Calculated properties

## Cs2YSe6 (R-3)
r2SCAN+rVV10 results
density ρ: 4.84 g/cm^3
cohesive energy E_c: 3.53 eV/atom
density of states at the Fermi level: 0.52 per eV per atom

## rock-salt zirconium mononitride
GGA-PBE results
D(E) averaged from about 0.2 eV below to about 0.2 eV above E_F: 0.327 states/eV per atom
average electron speed at the Fermi level: 10.32 10⁵ m/s
free-carrier plasma energy averaged over all directions: 8.905 eV
direction-averaged ρλ: 6.542 10⁻¹⁶ Ω m²
measured: ZrN (Fm-3m): plasma energy 8.08 eV (film, Drude-Lorentz fit to a published dielectric function)

## Mn2CoNi (Pmmm), +1.2% biaxial strain in the (010) plane
GGA-PBE results
remark: doubtful
net magnetization: 0.15 μB per atom

## Sc2Ni2B2C3 (I4/mmm)
r²SCAN results
net magnetization: 0.04 μB per atom

## KLiTe (P-6m2)
a fit to the RPA's screening (on r2SCAN's bands) results
inverse screening length: 1.09 Å⁻¹

## LuTiTaO6 (P3)
HSE results
calculated band gap: 5.07 eV

## cubic antiperovskite Ca3GeO (Pm-3m)
GGA-PBE results
calculated band gap: 0.00 eV
measured: Ca3GeO (Imma): optical gap 0.8 eV (from a Tauc plot for a direct gap, at room temperature, by diffuse reflectance, on a pressed powder)

## WReOs7Pd (Amm2)
GGA-PBE results
formation energy per atom: -0.01 eV/atom

## H-LaBO3 (P21/m), temperature: 300
Boltzmann equation in r2SCAN results
Tr(κ_L)/3 (r2SCAN, T = 300 K): 2.47 W/m·K

## Li2ZnMo2N4 (R-3m)
r²SCAN results
density ρ: 5.52 g/cm^3
cohesive energy E_c: 4.45 eV/atom
density of states at the Fermi level: 0.186 per eV per atom

## LiMnCuGe2 (P4/nmm)
r²SCAN results
volume per atom: 16.8 A^3/atom

## wurtzite-derived BeCN2
HSE results
calculated minimum vertical gap between the valence and conduction bands: 7.18 eV

## NaAlGe (P4/nmm)
r²SCAN results
formation energy per atom: -0.26 eV/atom

## CaIr2P2 (P3121)
r²SCAN results
volume per atom: 17.8 A^3/atom
measured: volume 17.74 Å³/atom (diffraction)

## V2C (P-3m1)
GGA-PBE results
remark: without LO-TO splitting
maximum zone-center phonon frequency (no LO-TO splitting): 676 cm⁻¹

## Li3V2O5 (P1)
r2SCAN+U results
density ρ: 3.91 g/cm^3
ΔE vs. competing phases: 28 meV per atom

## Sr2ScAsO6 (R-3)
GGA-PBEsol results
formation energy per atom: -2.74 eV/atom

## Mg2Pt3CuBi3 (P3m1)
r2SCAN+rVV10 results
density ρ: 11.32 g/cm^3
ΔE vs. competing phases: 104 meV per atom
cohesive energy E_c: 4.13 eV/atom
density of states at the Fermi level: 0.36 per eV per atom

## perovskite potassium magnesium hydride
DD-r2SCANH results
offset of the lowest direct gap above the band gap computed with DD-r²SCANH: 2.38 eV

## eta-AuSn4 (Ccce)
r²SCAN results
remark: doubtful: it includes the strain energy of another functional's geometry
formation energy per atom: 0.01 eV/atom
measured: AuSn4 (η, PtSn4 type, Aea2): formation enthalpy -39.5 kJ/mol, or -0.0819 eV/atom

## 6R-tantalum(IV) sulfide, neutral B interstitial defect (B_{i}), 24-atom cell
r²SCAN results
D(E) averaged from about 0.4 eV below to about 0.4 eV above E_F: 0.388 states/eV per atom

## PbTh3O7 (P21/m)
r²SCAN results
ΔE vs. competing phases: 61 meV per atom

## antifluorite Li2Se (Fm-3m), +0.5% biaxial strain in the (001) plane
HSE06@PBE results
calculated band gap: 3.75 eV

## IrPd (P4/mmm)
PW91 results
D(E) averaged from about 0.4 eV below to about 0.4 eV above E_F: 1.276 states/eV per atom

## RuSbS (P21/c), temperature: 300
Boltzmann equation in PET-OMAD, on a structure that the potential relaxed and DFT didn't results
off-diagonal share of the lattice thermal conductivity at 300 K in an MLIP-based BTE calculation: 0.0 %
Γ_4ph/Γ_total of heat-carrying modes (300 K, BTE, ML potential): 2 %
Λ at κ_cum/κ_L = 0.5 (MLP-based phonon BTE, 300 K): 134.3 nm

## TiCrAs (P4/nmm)
r²SCAN results
maximum on-site magnetic moment: 2.66 Bohr magnetons
J_s: 0.00 T
abs(P(E_F)): 0.0 %
min(E_non-FM) − E_FM: -329 meV per magnetic atom

## YMgHgCd (F-43m)
r²SCAN results
net magnetization: 0.00 μB per atom

## Mo2RuSb7 (I4/mmm)
r²SCAN results
volume per atom: 21.7 A^3/atom

## CuNbF6 (R-3)
B3LYP results
calculated band gap: 2.70 eV

## Co3CrO8H4 (R3)
HSE results
calculated band gap: 2.80 eV

## Bi3SbTe6 (Pm), sheet, 1 layer
rev-vdW-DF2 results
energy of cleavage: 0.34 J m-2

## PdPb (P63/mmc)
r²SCAN results
remark: metallic, and in good metals electrons carry most of the heat
mean sound velocity (Debye average): 1.54 km/s
fastest elastic wave speed in any crystal direction: 3.56 km/s
min. single-crystal sound speed (all directions): 0.98 km/s
polycrystalline specific acoustic impedance ρv_L: 38.3 MRayl
Cahill's glass limit of the phonon thermal conductivity at 300 K: 0.41 W/m·K